Simulation summary

At the HSE06 level, BiZn2VO6 in P-1 shows a calculated direct gap E<sub>g</sub>^dir of 4.08 eV. As measured, it has a band gap of 2.4 eV (powder, diffuse reflectance).
According to HSE06, monoclinic HoTiO<sub>3</sub>Cl in C2/m, No. 12 (remark: 4f levels left out) has a calculated direct gap E<sub>g</sub>^dir of 4.96 eV.
According to HSE06, monoclinic Y<sub>7</sub>ScO<sub>12</sub> in C2/c, No. 15 has a calculated direct gap E<sub>g</sub>^dir of 5.54 eV.
According to HSE06, 4H-BaRuO<sub>3</sub> has a calculated direct gap E<sub>g</sub>^dir of 1.03 eV.
According to HSE06, orthorhombic LiZn<sub>2</sub>GaS<sub>4</sub> in Pmn2<sub>1</sub>, No. 31 has a calculated direct gap E<sub>g</sub>^dir of 3.86 eV.
At the HSE06 level, monoclinic PmSmY<sub>2</sub>N<sub>4</sub> in P2/m, No. 10 (remark: 4f levels left out) shows a calculated direct gap E<sub>g</sub>^dir of 0.81 eV.
At the HSE06 level, monoclinic CaPu<sub>2</sub>Cl<sub>8</sub> in C2/m, No. 12 shows a calculated direct gap E<sub>g</sub>^dir of 3.45 eV.
According to r2SCAN, orthorhombic LiZn<sub>2</sub>F<sub>5</sub> in Cmcm, No. 63 has a calculated direct gap E<sub>g</sub>^dir of 5.13 eV.
At the HSE06 level, trigonal Rb<sub>3</sub>Pb<sub>2</sub>MnF<sub>9</sub> in P-3m1, No. 164 shows a calculated direct gap E<sub>g</sub>^dir of 4.53 eV and a calculated band gap with SOC of 3.41 eV.
At the r²SCAN-L level, demicheleite-(Br) (BiSBr) in Pnma shows a calculated direct gap E<sub>g</sub>^dir of 2.21 eV. When BiSBr (Pnma) is measured, the smallest direct gap is 1.97 eV (nanostructure, diffuse reflectance).
At the HSE06 level, Cs3NaPb4 in Cmcm shows a calculated direct gap E<sub>g</sub>^dir of 1.11 eV and a calculated band gap with SOC of 0.83 eV.
At the HSE06 level, tetragonal Ba<sub>2</sub>NiF<sub>6</sub> in I4/mmm, No. 139 shows a calculated direct gap E<sub>g</sub>^dir of 6.26 eV.
At the HSE06 level, trigonal PbNiAtO<sub>6</sub> in P312, No. 149 shows a calculated direct gap E<sub>g</sub>^dir of 0.82 eV.
According to HSE06, Ga2ZrI6 in R-3 has a calculated direct gap E<sub>g</sub>^dir of 1.70 eV, a calculated band gap with SOC of 1.64 eV and a calculated minimum direct band gap with spin-orbit coupling of 1.67 eV.
According to HSE06, triclinic Li<sub>2</sub>(NH<sub>3</sub>)<sub>8</sub>Te<sub>2</sub> in P-1, No. 2 has a calculated direct gap E<sub>g</sub>^dir of 2.49 eV, a calculated band gap with SOC of 2.20 eV and a calculated minimum direct band gap with spin-orbit coupling of 2.27 eV.
At the r2SCAN level, tetragonal La<sub>10</sub>S<sub>19</sub> in P4<sub>2</sub>/n, No. 86 shows a calculated direct gap E<sub>g</sub>^dir of 0.98 eV.
At the HSE06 level, monoclinic KCo(SeO<sub>4</sub>)<sub>2</sub> in C2/m, No. 12 shows a calculated direct gap E<sub>g</sub>^dir of 2.97 eV.
At the HSE06 level, Ca5Mn8O13 in R3m shows a calculated direct gap E<sub>g</sub>^dir of 3.12 eV.
According to HSE06, In2AlP3 in I-4m2 has a calculated direct gap E<sub>g</sub>^dir of 2.16 eV and a calculated band gap with SOC of 2.13 eV.
At the r²SCANh level, GaNaTe2 in I4/mcm, tetragonal shows a calculated direct gap E<sub>g</sub>^dir of 1.21 eV, a calculated band gap with SOC of 0.96 eV, a density of 4.97 g/cc and a ΔE vs. competing phases of 8 meV/atom.
At the HSE06 level, triclinic C<sub>26</sub>H<sub>18</sub>N<sub>4</sub> in P-1, No. 2 shows a calculated direct gap E<sub>g</sub>^dir of 1.13 eV and a calculated band gap with SOC of 1.13 eV.
At the HSE06 level, Tl2SnAs2Se6 in P-3 shows a calculated direct gap E<sub>g</sub>^dir of 1.37 eV.
According to HSE06, Li4TiS4 in I-42m has a calculated direct gap E<sub>g</sub>^dir of 3.93 eV.
At the HSE06 level, trigonal EuMn<sub>2</sub>As<sub>2</sub> in P-3m1, No. 164 shows a calculated direct gap E<sub>g</sub>^dir of 1.34 eV.